{"compound": "NbWTa₂Si₄", "space_group": "#25", "method": "DFT (PBEsol)", "remark": "doubtful: it relaxed to a cell whose proportions differ from the given one's by over 8%", "mean atomic volume [Å3/atom]": 15.4}
{"compound": "Fe2NiPt", "space_group": "Pmmm", "method": "r2SCAN meta-GGA", "mean atomic volume [Å3/atom]": 12.6}
{"compound": "9R-BaSiO₃", "system": "under biaxial strain of +0.75% in the (0001) plane", "method": "DFT (PBEsol)", "mean atomic volume [Å3/atom]": 11.8}
{"compound": "AlB2-type MgB2", "space_group": "P6/mmm", "method": "revPBE+D3", "mean atomic volume [Å3/atom]": 9.2, "observed": "volume 9.68 Å³/atom (diffraction)"}
{"compound": "Zn₅Be₃Te₈", "space_group": "#81", "method": "HSE06 hybrid DFT", "mean atomic volume [Å3/atom]": 26.3}
{"compound": "Rb₃AgO₂", "space_group": "#72", "method": "r2SCAN meta-GGA", "mean atomic volume [Å3/atom]": 23.9, "observed": "Rb3AgO2 (P212121): volume 24.55 Å³/atom (diffraction)"}
{"compound": "TiVCu", "space_group": "P4/nmm", "method": "r2SCAN meta-GGA", "mean atomic volume [Å3/atom]": 14.0}
{"compound": "monteponite (CdO)", "system": "under biaxial strain of -0.8% in the (001) plane", "method": "DFT-LDA", "mean atomic volume [Å3/atom]": 12.4, "observed": "unstrained CdO (Fm-3m): volume 12.95 Å³/atom (diffraction)"}
{"compound": "Cs₃Tl₂InCl₆", "space_group": "#12", "method": "r²SCAN+rVV10", "mean atomic volume [Å3/atom]": 36.4}
{"compound": "Pt₂HfSi", "space_group": "#63", "method": "r2SCAN meta-GGA", "mean atomic volume [Å3/atom]": 15.8}
{"compound": "SrHfPd₂", "space_group": "#123", "method": "HISS", "mean atomic volume [Å3/atom]": 21.9}
{"compound": "CaCrFeP₂", "space_group": "#119", "method": "r2SCAN meta-GGA", "mean atomic volume [Å3/atom]": 16.5}